With r2SCAN+rVV10, we obtain for Ir(111) on AlF3(11−20) (rhombohedral trifluoride structure) (remark: this method failed a lab check: a work of adhesion's change between two substrates) an interfacial cleavage energy of 0.290 J/m², an adhesion energy W<sub>ad</sub> (capped at twice the metal's surface energy) of 0.294 J/m² and a contact angle of 154 degrees.
With r2SCAN, we obtain for the γ-Au<sub>5</sub>Zn<sub>8</sub>(100) surface (I-43m) (a half-occupied layer of Zn termination above 2 Zn and 4 Au and, on the other side, a half-occupied layer of Zn termination above Au) a mean specific surface energy of 0.96 J/m² and a tensile surface stress averaged over both faces and all in-plane directions of 0.0 N/m.
With r2SCAN+D3(BJ)-ATM, we obtain for V substituting for Ti in a sheet of HfTiSSe3 (1 in 6) (remark: doubtful: it includes the strain energy of another functional's geometry) a ΔE<sub>sub</sub> of 1.71 eV.
With r2SCAN, we obtain for As3 Ge1 Sc8 Te4 (R-3m) an imaginary part of the interband dielectric function at 3 eV of 9.8 and an imaginary part of the interband dielectric function at 5 eV of 8.8.
Calculations on amorphous Si<sub>0.7</sub>Sr<sub>0.3</sub>O<sub>0.42</sub>N<sub>0.853</sub> with r2SCAN+rVV10 (remark: a learned potential made the glass) yield a Cahill-Pohl lower limit to the thermal conductivity at 300 K of 1.1 W/m·K, a glass-limit thermal conductivity from Cahill's formula for T ≫ Θ<sub>D</sub> of 1.3 W/m·K, a longitudinal acoustic (LA) sound velocity v<sub>LA</sub> of 6.33 km s⁻¹ and a shear-wave velocity V<sub>S</sub> of 3.55 km s⁻¹.
With PBEsol, we obtain for Cu1 In1 La1 Pd1 (R3m) a minimum optical phonon frequency ω<sub>min</sub> at the Γ point (imaginary modes negative) of 61.84 cm^-1.
Calculations on amorphous 60SiO<sub>2</sub>-40CaO (mol%) with r2SCAN+rVV10 (remark: a learned potential made the glass) yield a Cahill-Pohl lower limit to the thermal conductivity at 300 K of 1.0 W/m·K, a glass-limit thermal conductivity from Cahill's formula for T ≫ Θ<sub>D</sub> of 1.2 W/m·K, a longitudinal acoustic (LA) sound velocity v<sub>LA</sub> of 5.65 km s⁻¹ and a shear-wave velocity V<sub>S</sub> of 3.11 km s⁻¹.
Calculations on Cd1 Pd7 (Fm-3m) (under uniaxial strain of -1.2% in the [110] direction) with GFN1-xTB (tight binding) yield a minimum optical phonon frequency ω<sub>min</sub> at the Γ point (imaginary modes negative) of 66.68 cm^-1.
Calculations on LiCa4B3N6 (Im-3m) with AFQMC on the volume (with the RPA's size correction) yield a bulk modulus from auxiliary-field quantum Monte Carlo of 89 GPa, a V<sub>0</sub> (AFQMC) of 12.76 Å³ per atom and an AFQMC volume correction of 0.5 %. Experiment gives it a volume of 12.86 Å³/atom (diffraction).
Calculations on AlB4N5 (I-4m2) (-0.75% biaxial strain in the (001) plane) with HSE06 yield a calculated E<sub>g</sub> of 4.63 eV.
With HSE06, we obtain for Rh<sub>Al</sub> in amorphous Zr<sub>18.18</sub>Al<sub>18.18</sub>O<sub>63.64</sub> (average over sites) (remark: this method missed its lab check; a learned potential made the glass) an E<sub>t</sub> − E<sub>V</sub>, vertical transition -1 → 0 of 1.21 eV, an unrelaxed charge transition level, energy below E<sub>CBM</sub>, -1 → 0 in the -1 geometry of 4.07 eV, an E<sub>t</sub> − E<sub>V</sub>, vertical transition -1 → -2 of 4.73 eV, an unrelaxed charge transition level, energy below E<sub>CBM</sub>, -1 → -2 in the -1 geometry of 0.54 eV, an E<sub>t</sub> − E<sub>V</sub>, vertical transition -2 → -1 of 2.57 eV and an unrelaxed charge transition level, energy below E<sub>CBM</sub>, -2 → -1 in the -2 geometry of 2.70 eV.
With r2SCAN, we obtain for B6 Cr2 Sc1 (Immm) an EFG V<sub>zz</sub> (Sc) of -1.89 ×10²¹ V/m², an asymmetry parameter η of the Sc EFG tensor of 0.22, an abs(C<sub>Q</sub>) for Sc of 10.1 MHz, a position of the highest-frequency peak in the scandium NQR spectrum of 2.15 MHz, an EFG V<sub>zz</sub> (Cr) of 4.46 ×10²¹ V/m² and an asymmetry parameter η of the Cr EFG tensor of 0.34.
With HSEsol, we obtain for Ca1 P2 Zn2 (P-3m1) a calculated E<sub>g</sub> of 1.43 eV.
Calculations on Y<sub>2</sub>Mn<sub>2</sub>Cm<sub>2</sub>O<sub>5</sub>Te<sub>2</sub>F<sub>2</sub> (C2) with r2SCAN yield a modulus of elasticity in shear of 34 GPa and an elastic modulus (E) of 89 GPa.
With r2SCAN, we obtain for F1 Mg2 N1 (I4<sub>1</sub>/amd) a largest principal value of the r2SCAN BTE lattice thermal conductivity tensor at 300 K of 15.94 W/m·K.
With r2SCAN, we obtain for Ga1 Se1 Y2 (Cmcm) a formation enthalpy of -1.44 eV/atom.